First-principles data

KZnMnBr5 (C2/c) | r²SCAN+U+rVV10 | effective mass of holes at 2° to the c-axis: 2.9 m_e | hole effective mass at 2° from the a* axis: 14 m_e | mh* (∥ b): 27 m_e
triclinic AgTa2F12 (#2) | r²SCAN+rVV10 | mh* along a: 14 m_e
triclinic C7H4FeN3O2S2 (#2) | r²SCAN+rVV10 | effective mass of holes at 11° to the c-axis: 15 m_e | mh* at 13° from [1−10]: 23 m_e | mh* at 26° from [110]: 45 m_e
pyrochroite Mn(OH)2 (#164) | r²SCAN+U+rVV10 | in-plane (ab) hole effective mass: 11 m_e | hole effective mass along the c axis: 31 m_e
orthorhombic KInF4 (#62) | r²SCAN | hole effective mass along the c axis: 5.7 m_e | mh* along a: 8.0 m_e | mh* (∥ b): 12 m_e
orthorhombic CsPbBr3 (Pnma) | r²SCAN+rVV10 | mh* (∥ b): 0.25 m_e | hole effective mass along the c axis: 0.31 m_e | mh* along a: 0.32 m_e; vs measured: hole mass = 0.24 m_e (single crystal, angle-resolved photoelectron spectroscopy), hole mass = 0.26 m_e (angle-resolved photoelectron spectroscopy)
trigonal K2CoAgH6 (#164) | r²SCAN | hole effective mass along the c axis: 5.2 m_e
monoclinic AgCrHfS4 (#8) | r²SCAN | hole eff. mass (13° from ab-plane normal): 0.38 m_e | mh* (∥ b): 1.2 m_e | hole effective mass at 13 degrees from the crystallographic a direction: 1.8 m_e
triclinic SrZnCr(PO4)2 (#2) | r²SCAN+U | mh* along a: 4.6 m_e
monoclinic Li3Pm2TmSe6 (#12) | r²SCAN | mh* (⊥ ab plane): 0.34 m_e | mh* (∥ b): 1.9 m_e | mh* along a: 1.9 m_e
monoclinic Cu2AmO2(PO4)2 (#12) | r²SCAN | hole effective mass along the c axis: 1.5 m_e | mh* (∥ b): 2.1 m_e
rhombohedral Ra3Sc4O9 (#166) | r²SCAN | in-plane (ab) hole effective mass: 1.7 m_e | hole effective mass along the c axis: 6.2 m_e
rhombohedral Sr2PAt (#166) | r²SCAN+rVV10 | in-plane (ab) hole effective mass: 2.6 m_e | hole effective mass along the c axis: 3.9 m_e
orthorhombic KOsCl2F6 (#59) | r²SCAN+rVV10 | hole effective mass along the c axis: 9.0 m_e
orthorhombic Cs2PbFeBr6 (#71) | r²SCAN+U+rVV10 | hole effective mass along the c axis: 1.2 m_e | mh* along a: 1.4 m_e | mh* (∥ b): 1.6 m_e
triclinic CePdCl6 (#2) | r²SCAN+rVV10 | hole eff. mass (23° from ab-plane normal): 2.9 m_e | effective mass of holes at 13° to the b-axis: 7.3 m_e | hole effective mass at 8° from the a* axis: 16 m_e
Au2Am(SO4)4 (C2/m) | r²SCAN | mh* at 3° from [101]: 2.0 m_e | mh* (∥ b): 4.2 m_e | hole effective mass along [10−1]: 41 m_e
orthorhombic SrI2 (#62) | r²SCAN+rVV10 | mh* along a: 1.2 m_e | mh* (∥ b): 1.4 m_e | hole effective mass along the c axis: 1.5 m_e
triclinic C32H32N2O2 (#2) | r²SCAN+rVV10 | effective mass of holes at 12° to the b-axis: 0.31 m_e | hole effective mass at 20 degrees from the crystallographic a direction: 3.6 m_e | hole eff. mass (3° from ab-plane normal): 14 m_e
monoclinic Ac2CdTcO6 (#12) | r²SCAN | hole eff. mass (20° from ab-plane normal): 2.7 m_e | mh* (∥ b): 7.4 m_e | hole effective mass along [10−1]: 17 m_e
TlAlW2O8 (P-3m1) | r²SCAN | in-plane (ab) hole effective mass: 3.0 m_e | hole effective mass along the c axis: 3.7 m_e
orthorhombic La3InO6 (#36) | r²SCAN | hole effective mass along the c axis: 2.2 m_e | mh* (∥ b): 5.3 m_e | mh* along a: 16 m_e
monoclinic FePdBr5 (#15) | r²SCAN+U+rVV10 | mh* (∥ b): 1.3 m_e | hole effective mass along [101]: 3.0 m_e | mh* at 3° from [10−1]: 4.9 m_e
C30H18N6O4S12 (P-1) | r²SCAN+rVV10 | mh* at 16° from [110]: 3.2 m_e | mh* at 19° from [1−10]: 12 m_e | hole eff. mass (16° from ab-plane normal): 20 m_e
orthorhombic MnSb4O6Cl2 (#19) | r²SCAN+U | mh* along a: 11 m_e | mh* (∥ b): 15 m_e
C6H13FO5 (P21) | r²SCAN+rVV10 | mh* at 15° from [101]: 3.0 m_e | mh* at 24° from [10−1]: 9.9 m_e | mh* (∥ b): 30 m_e
Li3Ho2ErSe6 (C2/m) | r²SCAN | mh* (⊥ ab plane): 0.36 m_e | mh* along a: 1.8 m_e | mh* (∥ b): 1.8 m_e
orthorhombic CdZn4Te4Se (#44) | r²SCAN+rVV10 | mh* along a: 0.25 m_e | hole effective mass along the c axis: 0.56 m_e | mh* (∥ b): 2.0 m_e
Na3AlO3 (P21/c) | r²SCAN | mh* at 15° from [101]: 6.5 m_e | mh* (∥ b): 12 m_e | mh* at 8° from [10−1]: 49 m_e
monoclinic NaTl3Fe2Cl8 (#5) | r²SCAN+U+rVV10 | mh* (∥ b): 35 m_e
Sr2AlMoO6 (I4/mmm) | r²SCAN+U | in-plane (ab) hole effective mass: 1.7 m_e | hole effective mass along the c axis: 18 m_e
triclinic CaBi7Ti6O24 (#1) | r²SCAN | effective mass of holes at 9° to the b-axis: 2.8 m_e | hole effective mass at 9° from the a* axis: 8.4 m_e